Computed values

## Cu7S5SeTe (R3m), at 3 GPa
r²SCAN results
unit-cell edge length a: 3.618 Å
c lattice constant: 66.47 Å
crystallographic density Dx: 5.365 g/cm³
average distance from each atom to its closest neighbor: 2.236 Å
smallest first-neighbour distance of tellurium: 2.514 Å
distance from Te to its farthest first-shell neighbor: 2.548 Å

## marcasite-type ruthenium diphosphide
HSE results
calculated band gap: 1.05 eV
lab value: band gap = 1.0 eV (powder, 300 K, handbook value)

## SnAlIn (F-43m, cubic)
r²SCAN results
Drude plasma frequency: 3.81 eV
r.m.s. Fermi speed: 7.27 ×10⁵ m/s
product of electrical resistivity ρ and carrier mean free path λ: 30.0 ×10⁻¹⁶ Ω m²

## Ag2F5 (P-1, triclinic)
HSE results
calculated band gap: 1.83 eV

## CrP (P-6m2)
r²SCAN results
mean imaginary part of the interband dielectric function from 800 to 2500 nm: 9.6

## ordered Sr1.25Ca0.75Si (Pm, monoclinic)
r²SCAN results
stiffness matrix element C46: -1.1 GPa

## CuZrBa (P4/nmm, tetragonal), using the BaZrPt cell parameters
GGA-PBEsol results
density of states within about 0.2 eV of the Fermi energy: 1.219 states/eV per atom
free-carrier plasma energy averaged over all directions: 3.281 eV
Drude ħω_p (ab-plane component): 3.627 eV
directionally averaged resistivity–mean free path product: 13.17 10⁻¹⁶ Ω m²
in-plane ρ0 × λ (⊥ c): 10.76 10⁻¹⁶ Ω m²
ρλ along the c-axis: 23.92 10⁻¹⁶ Ω m²

## Sn2Ba2As2P (C2/m, monoclinic)
r²SCAN+rVV10 results
occupied As 4s band center relative to the Fermi level: -10.13 eV
As 4p PDOS per atom integrated over occupied states: 4.2
occupied As 4p band center relative to the Fermi level: -1.96 eV
P 3p PDOS per atom integrated over occupied states: 4.4
occupied P 3p band center relative to the Fermi level: -1.95 eV

## Au4MgY2Ca (R-3m, rhombohedral)
r²SCAN results
stiffness matrix element C11: 121 GPa
stiffness matrix element C12: 65.5 GPa
stiffness matrix element C13: 60.7 GPa
stiffness matrix element C33: 125 GPa
stiffness matrix element C44: 15.9 GPa
stiffness matrix element C14: 3.5 GPa

## silver dicyanamide (Cmcm, orthorhombic)
TASK results
me*: 0.48 m₀

## WRb2Cl4F2 (C2/m, monoclinic)
r²SCAN+U+rVV10 results
hole effective mass at 2 degrees from the crystallographic a direction: 6.0 m₀
effective hole mass parallel to b: 15 m₀

## smirnite (Bi2O5Te), self-trapped hole (STH)
r²SCAN+rVV10 results
polaron binding energy: 0.29 eV
level position above the VBM: 0.93 eV
structural distortion energy ΔE_dist: 0.64 eV
hopping barrier: 0.10 eV